Calculated properties

r2SCAN predicts that GaIr₂O₆ (P321) has a highest spin moment in any atom-centred sphere of 0.54 μ_B.
r2SCAN gives Ti2IrZn2 (Cmmm) a highest spin moment in any atom-centred sphere of 0.58 μ_B.
r2SCAN gives UAsP (P4/nmm) a highest spin moment in any atom-centred sphere of 1.80 μ_B.
r2SCAN+U predicts that K3FeF6 (Fm-3m) has a highest spin moment in any atom-centred sphere of 4.09 μ_B.
r2SCAN+U gives LaMnF₇ (P2₁/c) a highest spin moment in any atom-centred sphere of 2.49 μ_B and an altermagnetic stabilisation energy, min E_other − min E_AM of -0.4 meV per magnetic atom.
r2SCAN+U gives Lu₂CuO₄ (I4/mmm) a highest spin moment in any atom-centred sphere of 0.57 μ_B.
r2SCAN gives YFeSn3 (Cmmm) a highest spin moment in any atom-centred sphere of 2.26 μ_B.
r2SCAN+U predicts that BaMnF₄ (barium manganese fluoride) (Cmc2₁) has a highest spin moment in any atom-centred sphere of 4.20 μ_B and an altermagnetic stabilisation energy, min E_other − min E_AM of -9.7 meV per magnetic atom. Experimentally, it has an ordered moment of 4.8 μB (for Mn, neutron diffraction).
r2SCAN+U gives AlWO₄ (P2₁/c) a highest spin moment in any atom-centred sphere of 0.47 μ_B and an altermagnetic stabilisation energy, min E_other − min E_AM of -2.1 meV per magnetic atom.
r2SCAN+U gives SrLa₄Cr₅O₁₅ (C2/m) a highest spin moment in any atom-centred sphere of 2.20 μ_B.
r2SCAN+rVV10 gives FrAgPaS₃ (Cmcm) a highest spin moment in any atom-centred sphere of 0.95 μ_B.
r2SCAN predicts that W₂CrB₂ (P4/mbm) has a highest spin moment in any atom-centred sphere of 0.60 μ_B.
r2SCAN+U+rVV10 predicts that MnSn2I6 (P-31m) has a highest spin moment in any atom-centred sphere of 4.64 μ_B.
r2SCAN gives NiPtCu₂ (C2/m) a highest spin moment in any atom-centred sphere of 0.32 μ_B.
r2SCAN gives MnCo₄Sn₆ (Cm) a highest spin moment in any atom-centred sphere of 4.27 μ_B.
r2SCAN+U predicts that AuU(PO₄)₂ (C2/m) has a highest spin moment in any atom-centred sphere of 0.90 μ_B.
r2SCAN predicts that Ti₃FePt₁₂ (P4/mmm) has a highest spin moment in any atom-centred sphere of 3.63 μ_B.
r2SCAN gives Nb7Co6 (R-3m) a highest spin moment in any atom-centred sphere of 1.16 μ_B and an altermagnetic stabilisation energy, min E_other − min E_AM of -12 meV per magnetic atom.
r2SCAN predicts that LiPdAlF₆ (P-31c) has a highest spin moment in any atom-centred sphere of 1.48 μ_B, an average spin splitting within 1 eV below the valence band maximum of 0.002 eV, an average spin splitting within 1 eV above the conduction band minimum of 0.002 eV and an altermagnetic stabilisation energy, min E_other − min E_AM of 3.1 meV per magnetic atom.
r2SCAN predicts that Ti₅VS₁₀ (P-1) has a highest spin moment in any atom-centred sphere of 2.03 μ_B.
r2SCAN gives MnPt₆Au (P4/mmm) a highest spin moment in any atom-centred sphere of 4.05 μ_B.
r2SCAN+rVV10 predicts that K₂Li₂PaSe₄ (C2/m) has a highest spin moment in any atom-centred sphere of 0.98 μ_B.
r2SCAN+U gives Fr₂NpO₄ (I4/mmm) a highest spin moment in any atom-centred sphere of 0.95 μ_B.
r2SCAN predicts that ZrTi2In (P4/mmm) has a highest spin moment in any atom-centred sphere of 1.14 μ_B and an altermagnetic stabilisation energy, min E_other − min E_AM of -55 meV per magnetic atom.